DFT results

crystal & symmetry & case & method & result & experiment \\
\hline
SbCl3 & P6_3/m & - & r²SCAN & magnetic moment 0.00 Bohr magnetons per atom & - \\
KLiO & Cmce & - & r²SCAN+rVV10 & volumetric mass density 2.41 g/cc; signed distance to the hull of all other phases (positive above) 7 meV/atom; atomization energy per atom 3.40 eV per atom & - \\
low cristobalite (SiO2) & - & (001) surface plane, 15.5 Å film & LDA & nearest-neighbor distance averaged over all atoms 1.598 Å; separation of the film's two opposite outermost atomic planes 14.32 Å; min. internuclear distance 1.520 Å & - \\
Cs2LiTaS4 & Fddd & - & r²SCAN & computed direct band gap 3.09 eV & - \\
BaTh2O2N2 & R-3m & - & HSE06 & computed direct band gap 2.88 eV & - \\
LiMg6GaO8 & P4/mmm & Au-for-Mg substitution (AuMg) (site 2 of 3), 1 in 12 & BLYP & net spin magnetization integrated over the cell 1 μB; maximum local spin moment 0.462 μB & - \\
MgZrN2 & I4_1/amd & - & r²SCAN & cell volume per atom 11.4 Å³ per atom & - \\
Hf2Zr2Nb3H & I-4m2 & - & r²SCAN & volumetric mass density 9.12 g/cc; atomization energy per atom 5.75 eV per atom; density of states at the Fermi energy 1.351 per eV per atom & - \\
Ag2InGaSe4 & P222_1 & 2 + 2 superlattice & r²SCAN & average distance from Ga to its 4 nearest neighbors 2.428 Å & - \\
Ta3Ru2Al & P4/mmm & - & PBEsol & lowest Γ-point phonon frequency excluding acoustic modes (imaginary reported as negative) 72.67 cm^-1; ρph(300 K) in the ab plane 35.60 uOhm cm; c-axis ρe-ph at 300 K 129.1 uOhm cm; electron-phonon coupling constant λ 0.710; 300 K electron mean free path 4.190 nm & - \\
Nb10O23I4 & Cmm2 & - & r²SCAN+rVV10, at 0 K, by one route & spontaneous polarization Ps 9.6 μC cm⁻² & - \\
anti-CdCl2-type Cs2O & - & at 1.5 GPa & PET-OMAD-S (machine-learned potential) & cell volume per atom 29.1 Å³ per atom & Cs2O (R-3m) at ambient pressure: volume 33.10 Å³/atom (diffraction) \\
wurtzite AlN & - & - & LDA & isotropic shear modulus μ (Hill approximation) 123.8 GPa; VRH Young's modulus 310.8 GPa; elastic modulus C11 396.8 GPa; elastic modulus C12 144.9 GPa; elastic modulus C13 113.1 GPa & shear modulus 131 GPa, Young's modulus 300 GPa (technical ceramic, density 3.0 g/cm3), C11 410 GPa (wurtzite, 300 K), C12 140 GPa (wurtzite, 300 K), C13 99 GPa (wurtzite, 298 K) \\
GaAl2AsSe3 & Cm & - & r²SCAN+rVV10 & computed Kane energy parameter of the lowest vertical band-to-band transition 0.04 eV & - \\
ScInN2 & P3m1 & - & PBEsol & electron band mass 0.20 m_e & - \\
Ga2AlSbAs2 & I-4m2 & - & rSCAN & electron band mass 0.07 m_e & - \\
Li2CuF4 & Cmce & - & r²SCAN & enthalpy of formation -2.56 eV per atom & - \\
rocksalt SnAs & Fm-3m & +2% uniaxial strain along [001] & PBEsol & electronic density of states near the Fermi level (within about 0.2 eV) 0.319 states/eV per atom; avg. Fermi velocity vF 14.74 10⁵ m/s; directionally averaged bare plasma frequency 8.821 eV; basal-plane Drude plasma energy ħω_p 8.916 eV; intraband plasma frequency ωp (E ∥ c) 8.627 eV; orientation-averaged ρλ product 9.304 10⁻¹⁶ Ω m² & - \\
HgCr2Se4 & Imma & - & r²SCAN & largest atom-resolved magnetic moment 3.03 μB; spontaneous magnetization 0.44 T; Fermi-level spin polarization magnitude 100 %; energy of the lowest non-ferromagnetic order relative to the ferromagnetic state 22 meV per magnetic atom & HgCr2Se4 (Fd-3m): ordered moment 3 μB (for Cr, 2 K, saturation magnetization per Cr ion); HgCr2Se4 (spinel, Fd-3m): saturation moment per atom 0.771 μB (4 K) \\
LaZn5 & P6/mmm & - & PBEsol+D3(BJ) & cell volume per atom 16.6 Å³ per atom & volume 18.36 Å³/atom (296 K, diffraction) \\
Li3Au & Fm-3m & +1.5% uniaxial strain along [001] & LDA & electronic density of states near the Fermi level (within about 0.2 eV) 0.326 states/eV per atom; avg. Fermi velocity vF 7.278 10⁵ m/s; strain energy per atom 0.027 meV/atom; uniaxial stress (tension positive) 0.027 GPa & - \\
hexagonal MoTe2 & - & neutral Te vacancy (VTe), 24-atom cell & rev-vdW-DF2 & average nearest-neighbor outward relaxation at the defect site -0.080 Å; maximum host-atom displacement 0.099 Å & - \\
Mn2(CO3)(SO3) & R3 & - & r²SCAN+U & computed band gap 4.00 eV & - \\
Rb2NaSnF6 & Fm-3m & - & r²SCAN & largest atom-resolved magnetic moment 0.17 μB; spontaneous magnetization 0.00 T; energy of the lowest non-ferromagnetic order relative to the ferromagnetic state -25.5 meV per magnetic atom & - \\
NpCuPO & P4/nmm & - & r²SCAN & volumetric mass density 9.73 g/cc; signed distance to the hull of all other phases (positive above) -31 meV/atom; atomization energy per atom 5.52 eV per atom; density of states at the Fermi energy 0.07 per eV per atom & - \\
cubic AlAs & - & +1.6% biaxial strain in the (111) plane & PBEsol & lowest Γ-point phonon frequency excluding acoustic modes (imaginary reported as negative) 342.5 cm^-1; average κL at 300 K 69.58 W m-1 K-1; κph(300 K) perpendicular to the c axis 69.31 W m-1 K-1; c-axis lattice thermal conductivity at 300 K 70.13 W m-1 K-1; average κL at 300 K (isotopically pure) 69.58 W m-1 K-1 & unstrained AlAs (F-43m): thermal conductivity 91 W/(m K) (300 K, handbook value), thermal conductivity 0.8 W/(cm K) (300 K) \\
BaAuAs & P63/mmc & - & HSEsol & enthalpy of formation -1.04 eV per atom & - \\
HfTi3C4 & Pm-3m & - & PET-OMAD-S (machine-learned potential) & isotropic shear modulus μ (Hill approximation) 145.5 GPa; VRH Young's modulus 357.6 GPa; ω_max(Γ) of the simulation cell 658.4 cm^-1; mixing enthalpy with respect to Fm-3m TiC and Fm-3m HfC 54.97 meV/atom; VRH Poisson's ratio 0.229; speed of sound (longitudinal, polycrystalline) 7.551 km s⁻¹ & - \\
Y2C & R-3m & +3% uniaxial strain along [0001], other dimensions held & PBEsol & lowest Γ-point phonon frequency excluding acoustic modes (imaginary reported as negative) 133.7 cm^-1; ρph(300 K) in the ab plane 33.25 uOhm cm; c-axis ρe-ph at 300 K 111.8 uOhm cm; electron-phonon coupling constant λ 0.289; 300 K electron mean free path 4.934 nm & unstrained Y2C (R-3m): resistivity 217 μΩ cm (polycrystal, 300 K) \\
Na2HgI4 & I-42m & - & DD-r²SCANH with spin-orbit coupling & excess of the smallest direct bandgap over the fundamental bandgap at the DD-r2SCANH level 0.01 eV & - \\
Y6C3I7 & Cm & - & r²SCAN+rVV10 & charge-current spin polarization Pj (majority spin positive) 0.0 %; RMS Fermi velocity vF,rms 2.75 10⁵ m/s; minimum directional plasma frequency 0.23 eV; resistivity scaling figure of merit ρ0 × λ 103.5 10⁻¹⁶ Ω m²; (ρλ)_min (best transport axis) 37.8 10⁻¹⁶ Ω m²; ħω_p (max) 2.06 eV & - \\
NbS2Cl2 & C2/m & - & r²SCAN+D4 & volumetric mass density 3.44 g/cc; signed distance to the hull of all other phases (positive above) -56 meV/atom & density 3.45 g/cm³ (monoclinic, X-ray density) \\